DFT results

With r2SCAN+rVV10, we obtain for Na6MoAs4 (P6_3mc) a formation energy relative to the convex hull of 0.0 meV atom⁻¹, a cohesive energy of the solid of 2.80 eV per atom and a ρ of 3.26 g/cc.

With r2SCAN+rVV10, we obtain for C16H26Co2O4P2 (P-1) a formation energy relative to the convex hull of 198 meV atom⁻¹, a cohesive energy of the solid of 4.50 eV per atom and a ρ of 1.56 g/cc.

With r2SCAN+rVV10, we obtain for Bi2CdF12 (P-1) a formation energy relative to the convex hull of 0.0 meV atom⁻¹, a cohesive energy of the solid of 3.26 eV per atom, a ρ of 5.87 g/cc and an E_form (SOC) of -2.055 eV per atom.

Calculations on AsPS3 (Ima2) with r2SCAN+rVV10 yield a formation energy relative to the convex hull of 103 meV atom⁻¹, a cohesive energy of the solid of 3.29 eV per atom and a ρ of 2.47 g/cc.

With r2SCAN, we obtain for BaCu2ZrS4 (I222) a formation energy relative to the convex hull of 93 meV atom⁻¹, a cohesive energy of the solid of 4.76 eV per atom and a ρ of 4.16 g/cc.

With r2SCAN, we obtain for Ag2Sc2TiS6 (P-31m) a formation energy relative to the convex hull of 18 meV atom⁻¹, a cohesive energy of the solid of 4.73 eV per atom and a ρ of 4.20 g/cc.

Calculations on C16H10CrO6S (P2_1/m) with r2SCAN+rVV10 yield a formation energy relative to the convex hull of 354 meV atom⁻¹, a cohesive energy of the solid of 5.29 eV per atom and a ρ of 1.62 g/cc.

With r2SCAN+rVV10, we obtain for RbInICl (R3m) a formation energy relative to the convex hull of 105 meV atom⁻¹, a cohesive energy of the solid of 2.86 eV per atom, a ρ of 3.88 g/cc and an E_form (SOC) of -1.292 eV per atom.

With r2SCAN+rVV10, we obtain for Ag2Sn3Te4 (C2/m) a formation energy relative to the convex hull of 41 meV atom⁻¹, a cohesive energy of the solid of 3.15 eV per atom, a ρ of 6.91 g/cc and an E_form (SOC) of -0.165 eV per atom.

Calculations on Ca2AgO2(AsO4) (Cmc21) with r2SCAN yield a formation energy relative to the convex hull of 68 meV atom⁻¹, a cohesive energy of the solid of 4.64 eV per atom and a ρ of 4.11 g/cc.

Calculations on LaCuSnSe3 (Cmcm) with r2SCAN+rVV10 yield a formation energy relative to the convex hull of 103 meV atom⁻¹, a cohesive energy of the solid of 4.43 eV per atom, a ρ of 6.10 g/cc and an E_form (SOC) of -1.102 eV per atom.

Calculations on ordered Cs0.6Na0.4Br (Immm) with r2SCAN+rVV10 yield a formation energy relative to the convex hull of 23 meV atom⁻¹, a cohesive energy of the solid of 3.13 eV per atom and a ρ of 3.96 g/cc.

With r2SCAN+U, we obtain for Sr16Co2Fe6Mo8O45 (P1) (remark: One compound that might be among its lowest competing phases, Sr20CoFe9Mo10O60 (from the Materials Project, space group P-1, with 200 atoms in its primitive cell), went uncalculated, so the energy above the hull may be too low) a formation energy relative to the convex hull of 64 meV atom⁻¹.

Calculations on Cs3YTa2O8 (P-3m1) with r2SCAN yield a formation energy relative to the convex hull of 24 meV atom⁻¹, a cohesive energy of the solid of 6.10 eV per atom, a ρ of 5.61 g/cc and an E_form (SOC) of -2.903 eV per atom.

With r2SCAN, we obtain for BaCu2(PO4)2 (P-1) a formation energy relative to the convex hull of 10 meV atom⁻¹, a cohesive energy of the solid of 5.20 eV per atom and a ρ of 4.68 g/cc.

With r2SCAN+U, we obtain for K2Fe(PO4)2 (P-3) a formation energy relative to the convex hull of 82 meV atom⁻¹ and a ρ of 2.77 g/cc.

Calculations on SrPb2CrCl8 (P2/m) with r2SCAN+U+rVV10 yield a formation energy relative to the convex hull of 85 meV atom⁻¹, a ρ of 3.98 g/cc and an E_form (SOC) of -1.610 eV per atom.

Calculations on Tl8HfMo6O24 (C2/m) with r2SCAN yield a formation energy relative to the convex hull of 0.0 meV atom⁻¹, a cohesive energy of the solid of 5.14 eV per atom, a ρ of 6.53 g/cc and an E_form (SOC) of -1.894 eV per atom.

With r2SCAN+rVV10, we obtain for LaIn3Se6 (P21/m) a formation energy relative to the convex hull of 24 meV atom⁻¹, a cohesive energy of the solid of 3.91 eV per atom and a ρ of 6.22 g/cc.

With r2SCAN, we obtain for Zr2N2Te (Immm) a formation energy relative to the convex hull of 18 meV atom⁻¹, a cohesive energy of the solid of 6.28 eV per atom, a ρ of 5.71 g/cc and an E_form (SOC) of -1.632 eV per atom.

Calculations on BiMg2O2(PO4) (Pnma) with r2SCAN yield a formation energy relative to the convex hull of 0.0 meV atom⁻¹, a cohesive energy of the solid of 5.11 eV per atom, a ρ of 5.20 g/cc and an E_form (SOC) of -2.453 eV per atom.

With r2SCAN, we obtain for GaAsO3 (Cm) a formation energy relative to the convex hull of 86 meV atom⁻¹, a cohesive energy of the solid of 4.44 eV per atom and a ρ of 5.13 g/cc.

Calculations on BaLuGe4N7 (P6_3mc) with r2SCAN yield a formation energy relative to the convex hull of 0.0 meV atom⁻¹, a cohesive energy of the solid of 4.99 eV per atom and a ρ of 6.76 g/cc.

Calculations on K3PuSi2O7 (Cmcm) with r2SCAN yield a formation energy relative to the convex hull of 0.0 meV atom⁻¹, a cohesive energy of the solid of 5.52 eV per atom, a ρ of 4.16 g/cc and an E_form (SOC) of -2.816 eV per atom.